PBEsol gives Zr₂HfGeO₈ in P-42m, #111 (remark: without LO-TO splitting) a highest zone-center phonon frequency of 729 cm-1.

r²SCAN predicts that BaHfS3 in Pnma (remark: without LO-TO splitting) has a highest zone-center phonon frequency of 360 cm-1.

PET-MAD-S 1.6 (machine-learned potential) gives LiNaTe in P4₂/mmc, #131 (remark: without LO-TO splitting) a highest zone-center phonon frequency of 295 cm-1.

B3LYP gives CdSbP in C2, #5 (+1% uniaxial strain parallel to [100]) (remark: without LO-TO splitting) a highest zone-center phonon frequency of 408 cm-1.

SevenNet-l3i5 (machine-learned potential) predicts that CdCaO₂ in R-3m, #166 (remark: without LO-TO splitting) has a highest zone-center phonon frequency of 425 cm-1.

SevenNet-l3i5 (machine-learned potential) predicts that Y6O3N2 in C2/m (remark: without LO-TO splitting) has a highest zone-center phonon frequency of 432 cm-1.

PBEsol gives tantala (Ta₂O₅) in Cmmm, #65 (remark: without LO-TO splitting) a highest zone-center phonon frequency of 849 cm-1.

HSE06 predicts that GaRhS in Pmn2₁, #31 ([010] axis strained by +2%, remaining dimensions unchanged) (remark: without LO-TO splitting) has a highest zone-center phonon frequency of 410 cm-1.

SevenNet-l3i5 (machine-learned potential) gives ZrCeSbO₆ in P312, #149 (remark: without LO-TO splitting) a highest zone-center phonon frequency of 580 cm-1.

PBEsol predicts that VAg₂PO₆ in C2/m, #12 (remark: without LO-TO splitting) has a highest zone-center phonon frequency of 1033 cm-1.

PET-MAD-S 1.6 (machine-learned potential) gives AlB₃Sb₄ in R3m, #160 (remark: without LO-TO splitting) a highest zone-center phonon frequency of 588 cm-1.

r2SCAN+rVV10 predicts that TiMo₂S₅Se in Cm, #8 (fixed Hf₂TiS₅Se cell) (remark: without LO-TO splitting) has a highest zone-center phonon frequency of 421 cm-1.

rev-vdW-DF2 predicts that SiSTe in P2₁/c, #14 (remark: without LO-TO splitting) has a highest zone-center phonon frequency of 541 cm-1.

Measurements on SnO2 (P42/mnm) find a highest zone-centre phonon of 776 cm⁻¹ (rutile, B2g Raman). RPBE gives cassiterite (tin dioxide) (remark: without LO-TO splitting) a highest zone-center phonon frequency of 687 cm-1.

r²SCAN predicts that SrZn3(CO3)4 in R32 (remark: has imaginary modes; without LO-TO splitting) has a highest zone-center phonon frequency of 1505 cm-1.

r²SCAN gives K6Au2IBr3 in C2 (remark: without LO-TO splitting) a highest zone-center phonon frequency of 140 cm-1.

r²SCAN predicts that SnRh₂ in Pnma, #62 (remark: without LO-TO splitting) has a highest zone-center phonon frequency of 230 cm-1.

r²SCAN predicts that HfSc₂N₃ in P-3m1, #164 (remark: without LO-TO splitting) has a highest zone-center phonon frequency of 562 cm-1.

r²SCAN gives SnMgSe₂ in R-3m, #166 (P = 2 GPa) (remark: without LO-TO splitting) a highest zone-center phonon frequency of 300 cm-1.

MEAM (force field) gives Ni₄Co in I4/m, #87 (remark: without LO-TO splitting) a highest zone-center phonon frequency of 307 cm-1.

HSE06 predicts that PdMoGeSi in Pmn2₁, #31 (remark: without LO-TO splitting) has a highest zone-center phonon frequency of 406 cm-1.

r2SCAN+D3(BJ) predicts that yttrium orthoaluminate (YAlO₃) in Imma, #74 (-3% uniaxial strain parallel to [100]) (remark: without LO-TO splitting) has a highest zone-center phonon frequency of 819 cm-1.

Experiment gives BiTeI (P3m1) a highest zone-centre phonon of 150 cm⁻¹ (trigonal layered ambient-pressure phase, single crystal, polarised Raman spectroscopy). PBEsol predicts that bismuth telluroiodide (BiTeI) in P3m1, #156 (remark: without LO-TO splitting) has a highest zone-center phonon frequency of 150 cm-1.

PBEsol predicts that ZnCuNiLa in R3m, #160 (remark: without LO-TO splitting) has a highest zone-center phonon frequency of 232 cm-1.

MACE-MPA-0 (machine-learned potential) gives HfCa₂S₄ in I4/mmm, #139 (remark: without LO-TO splitting) a highest zone-center phonon frequency of 403 cm-1.

LDA gives double perovskite YBa₂SbO₆ (remark: without LO-TO splitting) a highest zone-center phonon frequency of 765 cm-1.

r2SCAN+D3(BJ) gives α-SnO in P4/nmm (-2% uniaxial strain along [110]) (remark: without LO-TO splitting) a highest zone-center phonon frequency of 515 cm-1.

Experiment gives InP (F-43m) a highest zone-centre phonon of 306.9 cm⁻¹ (zinc blende (B3), confocal micro-Raman). r2SCANh predicts that zinc-blende InP in F-43m (remark: without LO-TO splitting) has a highest zone-center phonon frequency of 300 cm-1.

PBEsol gives Pb₂HfGeO₈ in Cmmm, #65 (remark: without LO-TO splitting) a highest zone-center phonon frequency of 713 cm-1.

PBEsol predicts that ZnAu₃ in Pm-3m, #221 (remark: without LO-TO splitting) has a highest zone-center phonon frequency of 153 cm-1.

r²SCAN predicts that calcium indate (CaIn₂O₄) in Fd-3m, #227 (under biaxial strain of -3.6% in the (001) plane, other dimensions fixed) (remark: without LO-TO splitting) has a highest zone-center phonon frequency of 655 cm-1.

LDA predicts that Rh₃V in Pm-3m, #221 (+2.4% uniaxial strain parallel to [001]) (remark: without LO-TO splitting) has a highest zone-center phonon frequency of 238 cm-1.